Q: What does r2SCAN give for FeCrSc2Si2C [Cm, No. 8]?
A: The energy above hull (E_hull) is 17 meV per atom, the cohesive energy Ec is 5.29 eV atom⁻¹, the DOS at EF is 0.42 per eV per atom, the γ_band is 7.00 mJ/(mol K²) and the mass density is 4.45 g/cc.

Q: What does r2SCAN give for Y3BC3 [Cmcm]?
A: The energy above hull (E_hull) is 0.0 meV per atom, the cohesive energy Ec is 6.50 eV atom⁻¹, the DOS at EF is 0.09 per eV per atom, the γ_band is 1.54 mJ/(mol K²) and the mass density is 4.91 g/cc.

Task: estimate the r2SCAN result for SnCu2Sc2 [Cmmm, No. 65].
Answer: energy above hull (E_hull) 43 meV per atom, cohesive energy Ec 4.27 eV atom⁻¹, DOS at EF 0.80 per eV per atom, γ_band 9.45 mJ/(mol K²), mass density 6.13 g/cc and ΔHf (incl. SOC) -0.448 eV atom⁻¹

Q: What does r2SCAN give for CuPt2ScLa [I-4m2, No. 119]?
A: The energy above hull (E_hull) is 64 meV per atom, the cohesive energy Ec is 5.62 eV atom⁻¹, the DOS at EF is 0.47 per eV per atom, the γ_band is 5.50 mJ/(mol K²), the mass density is 10.44 g/cc and the ΔHf (incl. SOC) is -0.951 eV atom⁻¹.

Q: What does r2SCAN+rVV10 give for Bi5GaAu4 [C2/m, No. 12]?
A: The energy above hull (E_hull) is 89 meV per atom, the cohesive energy Ec is 3.06 eV atom⁻¹, the DOS at EF is 0.40 per eV per atom, the γ_band is 9.4 mJ/(mol K²), the mass density is 12.47 g/cc and the ΔHf (incl. SOC) is 0.053 eV atom⁻¹.

Task: estimate the r2SCAN+rVV10 result for La4AsP2 [Cmcm].
Answer: energy above hull (E_hull) 31 meV per atom, cohesive energy Ec 5.41 eV atom⁻¹, DOS at EF 0.50 per eV per atom, γ_band 8.26 mJ/(mol K²) and mass density 5.60 g/cc

Task: estimate the r2SCAN result for RuCeSiH [P4/nmm, No. 129].
Answer: energy above hull (E_hull) 15 meV per atom, cohesive energy Ec 5.15 eV atom⁻¹, DOS at EF 0.50 per eV per atom, γ_band 4.68 mJ/(mol K²) and mass density 6.93 g/cc
Experimentally, it has a Sommerfeld coefficient of 26 mJ/(mol K²).

Task: estimate the r2SCAN result for alpha-Sn2Pd.
Answer: energy above hull (E_hull) 7 meV per atom, cohesive energy Ec 3.87 eV atom⁻¹, DOS at EF 0.34 per eV per atom, γ_band 2.43 mJ/(mol K²), mass density 8.72 g/cc and ΔHf (incl. SOC) -0.323 eV atom⁻¹
When it is measured, the Sommerfeld coefficient is 5.13 mJ/(mol K²) (at low temperatures, from the heat capacity, on a single crystal) and the formation enthalpy is -150 kJ/mol, or -0.518 eV per atom (at 300 K, by direct drop calorimetry).